First-principles data

DyPtSi [Pnma] by r2SCAN => ρ (I ∥ a) at room temperature 51 μΩ cm, b-axis resistivity at room temperature 23 μΩ cm, c-axis resistivity at room temperature 41 μΩ cm
zirconium silicide ZrSi₂ [Pnma] by r2SCAN => ρ (I ∥ a) at room temperature 26 μΩ cm, b-axis resistivity at room temperature 26 μΩ cm, c-axis resistivity at room temperature 36 μΩ cm; vs experiment: ZrSi2 (Cmcm): resistivity = 35 μΩ cm; ZrSi2 (phase not stated): resistivity = 35 μΩ cm (single crystal, high-purity bulk)
Sr-Hg compound SrHg₃ [P6₃/mmc] by r2SCAN => ρ (I ∥ a) at room temperature 47 μΩ cm, c-axis resistivity at room temperature 31 μΩ cm
PrNiGe3 [Cmmm] by r2SCAN => ρ (I ∥ a) at room temperature 23 μΩ cm, b-axis resistivity at room temperature 91 μΩ cm, c-axis resistivity at room temperature 26 μΩ cm
Mg-Pt-Zn compound MgPtZn₂ [I4/mmm] by r2SCAN => ρ (I ∥ a) at room temperature 6.6 μΩ cm, c-axis resistivity at room temperature 12 μΩ cm
Zr-Ga compound Zr₂Ga [I4/mcm] by r2SCAN => ρ (I ∥ a) at room temperature 50 μΩ cm, c-axis resistivity at room temperature 26 μΩ cm
scandium platinum germanide ScPtGe [Pnma] by r2SCAN => ρ (I ∥ a) at room temperature 44 μΩ cm, b-axis resistivity at room temperature 22 μΩ cm, c-axis resistivity at room temperature 44 μΩ cm
Mo3NiB3 [Cmcm] by r2SCAN => ρ (I ∥ a) at room temperature 29 μΩ cm, b-axis resistivity at room temperature 21 μΩ cm, c-axis resistivity at room temperature 22 μΩ cm
Ca-Zn compound CaZn₄ [I4/mmm] by r2SCAN => ρ (I ∥ a) at room temperature 12 μΩ cm, c-axis resistivity at room temperature 14 μΩ cm
Ca-Mg-Au compound CaMg₂Au [Cmcm] by PBEsol + SOC => ρ (I ∥ a) at room temperature 12 μΩ cm, b-axis resistivity at room temperature 23 μΩ cm, c-axis resistivity at room temperature 16 μΩ cm
Mo2N [Pmmn] by r2SCAN => ρ (I ∥ a) at room temperature 14 μΩ cm, b-axis resistivity at room temperature 36 μΩ cm, c-axis resistivity at room temperature 53 μΩ cm
Ca-Cu-Al compound CaCu₄Al₈ [I4/mmm] by r2SCAN => ρ (I ∥ a) at room temperature 10 μΩ cm, c-axis resistivity at room temperature 9.8 μΩ cm
La-Ni-Zn-Sn compound LaNiZnSn₂ [P4/nmm] by PBEsol + SOC => ρ (I ∥ a) at room temperature 16 μΩ cm, c-axis resistivity at room temperature 54 μΩ cm
yttrium rhodium germanide YRh₂Ge₂ [I4/mmm] by r2SCAN => ρ (I ∥ a) at room temperature 39 μΩ cm, c-axis resistivity at room temperature 16 μΩ cm
Ni-Cu-Au-Zn compound NiCuAuZn [Pmmm] by r2SCAN => ρ (I ∥ a) at room temperature 4.1 μΩ cm, b-axis resistivity at room temperature 4.8 μΩ cm, c-axis resistivity at room temperature 9.7 μΩ cm
Co-Pd compound Co₄Pd₃ [I4/mmm] by PBEsol => ρ (I ∥ a) at room temperature 3.3 μΩ cm, c-axis resistivity at room temperature 4.2 μΩ cm
LaZn2Al2 [I4/mmm] by r2SCAN => ρ (I ∥ a) at room temperature 12 μΩ cm, c-axis resistivity at room temperature 23 μΩ cm
mitrofanovite Pt₃Te₄ [R3̄m] by r2SCAN => ρ (I ∥ a) at room temperature 14 μΩ cm, c-axis resistivity at room temperature 49 μΩ cm; vs experiment: resistivity = 26 μΩ cm (trigonal layered mitrofanovite, single crystal, in the basal plane, 295 K, four-point probe)
LaCrAsO [P4/nmm] by PBEsol => ρ (I ∥ a) at room temperature 61 μΩ cm, c-axis resistivity at room temperature 2900 μΩ cm; vs experiment: resistivity = 3800 μΩ cm (polycrystal, 300 K, four-probe)
Sc-Zr-Bi compound ScZrBi [P4/nmm] by r2SCAN => ρ (I ∥ a) at room temperature 40 μΩ cm, c-axis resistivity at room temperature 160 μΩ cm
Hf3Cu4Ge2 [P-62m] by PBEsol + SOC => ρ (I ∥ a) at room temperature 64 μΩ cm, c-axis resistivity at room temperature 68 μΩ cm
hafnium vanadium silicide HfVSi [P4/nmm] by PBEsol + SOC => ρ (I ∥ a) at room temperature 15 μΩ cm, c-axis resistivity at room temperature 31 μΩ cm